Q: What does PET-OMAD-S (machine-learned potential) give for CdZnS2 (space group R3m)?
A: The single-crystal elastic constant C44 is 20.77 GPa, the Poisson's ratio νH in the Hill approximation is 0.339, the longitudinal wave velocity of the polycrystalline aggregate is 4.615 km s⁻¹, the transverse acoustic velocity vT in polycrystalline form is 2.277 km s⁻¹ and the Debye temperature from elastic wave velocities is 272.1 K.

As measured, Pt (Fm-3m) has a bulk modulus of 277 GPa (equation of state from compression to 100 GPa).
Task: estimate the EAM (force field) result for Pt.
Answer: compression modulus 281 GPa

Task: estimate the PET-OMAD-S (machine-learned potential) result for Rb3As (space group P6_3/mmc).
Answer: compression modulus 11 GPa

Task: estimate the r2SCAN+rVV10 result for Cd(NO3)Br (space group Pc).
Answer: formation energy from the elements -0.7 eV per atom

Q: What does GGA-PBEsol give for RuAl (space group Pm-3m) (on the lattice of RuSi)?
A: The average nearest-neighbor distance ⟨dNN⟩ is 2.520 angstrom and the average distance from the Al site to its 8 nearest neighbors is 2.520 angstrom.

Task: estimate the r²SCAN result for KMn2AsS (space group Pnma).
Answer: mass per unit volume 3.82 g cm⁻³, formation energy with respect to competing phases 87 meV/atom and cohesive energy per atom 3.49 eV per atom

As measured, CuI (F-43m) has a thermal conductivity of 1.68 W/(m K) (sphalerite).
Q: What does Slack's formula on r2SCAN+rVV10's elastic constants give for γ-CuI (space group F-43m)?
A: The Slack-model lattice thermal conductivity κL at 300 K is 2.2 W/m·K.

Q: What does r²SCAN give for ZrNb (space group P4/mmm)?
A: The volume is 21 Å^3/atom.

Experimentally, CsO3Cl (R3m) has a volume of 19.67 Å³/atom (298 K, diffraction).
Task: estimate the GGA-PBEsol result for CsO3Cl (space group R3m).
Answer: volume 19 Å^3/atom

Task: estimate the r2SCAN+rVV10 with independent particles and HSE06's gap, where absorption reaches 1 per μm result for Sr2Ca2SbBr5 (space group Immm).
Answer: threshold energy hν for an absorption coefficient of 1 per micron 2.12 eV

Q: What does r²SCAN give for CrVO3(AsO4) (space group P1)?
A: The calculated minimum direct band gap is 0.60 eV.

Task: estimate the r2SCAN+rVV10 result for RaMn2Bi2 (space group I4/mmm).
Answer: mass per unit volume 8.23 g cm⁻³, formation energy with respect to competing phases -37 meV/atom and cohesive energy per atom 3.25 eV per atom